AgAl3As2Te2 (P-4m2), +1.6% biaxial strain in the (100) plane, other dimensions held by HSE -> calculated band gap 1.47 eV
HfPd2Te3 (P21/m) by HSE -> calculated band gap 0.00 eV
TlPdI2Br6 (P1) by HSE -> calculated band gap 0.93 eV
Cs2AuH5 (I4mm) by HSE -> calculated band gap 2.29 eV
MgGeN2 (R3m), +0.5% uniaxial strain along [0001] by r²SCAN -> calculated band gap 0.61 eV [experiment: MgGeN2 (Pna21): band gap = 4.28 eV (film, optical transmittance)]
zinc blende BSb by HSE -> calculated band gap 1.22 eV
BiCuSe2 (R3m) by HSE -> calculated band gap 0.65 eV
C9H10O4 (P21) by HSE -> calculated band gap 4.76 eV
Na4P4O8N4H4·2H2O (C2/c) by HSE -> calculated band gap 6.43 eV
ordered Si0.1Ge0.9 (I-4m2), +0.8% uniaxial strain along [110] by r2SCAN0 -> calculated band gap 1.61 eV
AgCr4GaS8 (F-43m) by HSE -> calculated band gap 1.81 eV
BiCoS2 (R-3m) by HSE -> calculated band gap 0.00 eV
3R-NbSe2 (R3m), -0.5% uniaxial strain along [11-20] by r2SCAN+D3(BJ) -> calculated band gap 0.00 eV [experiment: unstrained NbSe2 (P63/mmc): band gap = 0 eV (a metal, no gap)]
FeO24P6Ti4 (C2) by HSE -> calculated band gap 2.92 eV
brownmillerite In2O5Sr2 by GW (G0W0 from r2SCAN) -> calculated band gap 2.31 eV
CsGaSe2 (C2/c), at 1 GPa by r²SCAN -> calculated band gap 2.94 eV
OTl2 (P63/mmc) by HSE -> calculated band gap 0.95 eV
Ba23O32RbSr8 (P4/mmm) by r²SCAN -> calculated band gap 0.00 eV
Nb4O15Sr3Ti (Pc) by r²SCAN -> calculated band gap 2.68 eV
AlNiO2 (C2/m) by HSE -> calculated band gap 1.63 eV
B2O7SiSr2 (P-421m) by SCAN -> calculated band gap 5.73 eV
LaRu2Si (Cmcm) by r2SCAN+rVV10 -> calculated band gap 0.00 eV
CoMnO4 (P-1) by HSE -> calculated band gap 1.49 eV
In2O5P (P-1) by HSE -> calculated band gap 3.35 eV